Calculated properties

At the GGA-PBEsol level, LaCuGe (P-6m2) (under biaxial strain of +0.75% in the (0001) plane) shows a mean atomic volume of 21 A^3/atom.
At the r²SCAN level, Ba5HfN4F2 (Amm2) shows a mean atomic volume of 22 A^3/atom.
At the GGA-PBEsol level, Ti2RuNi2Si5 (P4/mmm) shows a mean atomic volume of 13 A^3/atom.
At the r²SCAN level, Sc2HfTiP4 (P2/m) shows a mean atomic volume of 18 A^3/atom.
According to SevenNet-l3i5 (machine-learned potential), SiN2 (Pa-3) (-1% uniaxial strain along [111]) has a mean atomic volume of 8 A^3/atom.
At the r²SCAN level, AcSeF (P63/mmc) shows a mean atomic volume of 23 A^3/atom.
According to r²SCAN, BaBi (P-6m2) has a mean atomic volume of 46 A^3/atom.
At the rev-vdW-DF2 level, SiCl3 (R-3) (at 1.5 GPa) shows a mean atomic volume of 25 A^3/atom.
According to r²SCAN, Fe5Co3 (C2/m) has a mean atomic volume of 11 A^3/atom.
According to r²SCAN+U+rVV10, TlNpVBr6 (P-31c) has a mean atomic volume of 34 A^3/atom.
According to r²SCAN, YTaN2O (P3221) has a mean atomic volume of 13 A^3/atom.
According to HSE, SrAu2Al3 (P6/mmm) has a mean atomic volume of 20 A^3/atom.
At the HSE06+D3 level, Ag2BeGeTe4 (I-4) shows a mean atomic volume of 27 A^3/atom.
At the r²SCAN+rVV10 level, FrGd2CuS4 (Cmcm) shows a mean atomic volume of 25 A^3/atom.
At the r²SCAN+rVV10 level, CrAu5 (Cmmm) shows a mean atomic volume of 17 A^3/atom.
At the r²SCAN level, TaNb2C3 (P4/nmm) shows a mean atomic volume of 11 A^3/atom.
According to PET-OMat-S (machine-learned potential), Pd3Zn (Fm-3m) has a mean atomic volume of 15 A^3/atom.
According to rVV10, C18H10F3NO6S4 (P-1) (at 1 GPa) has a mean atomic volume of 11 A^3/atom. Measurements on C18H10F3NO6S4 (P-1) at ambient pressure find a volume of 11.74 Å³/atom (300 K, diffraction).
At the r²SCAN+U level, Sr(VO)2(PO4)2·4H2O (Cc) shows a mean atomic volume of 9 A^3/atom. Experimentally, it has a volume of 9.52 Å³/atom (diffraction).
According to GGA-PBEsol, CrNi6Pb (P4/mmm) has a mean atomic volume of 12 A^3/atom.
At the r²SCAN+U+rVV10 level, CsBiVCl6 (P312) shows a mean atomic volume of 34 A^3/atom.
At the r²SCAN level, Ti3RhCo2 (P4/mmm) (remark: doubtful) shows a mean atomic volume of 14 A^3/atom.
At the GGA-PBEsol level, PbZrSn2O7 (P21/m) shows a mean atomic volume of 14 A^3/atom.
At the r²SCAN level, MnNi2Pt3 (Cmmm) shows a mean atomic volume of 14 A^3/atom.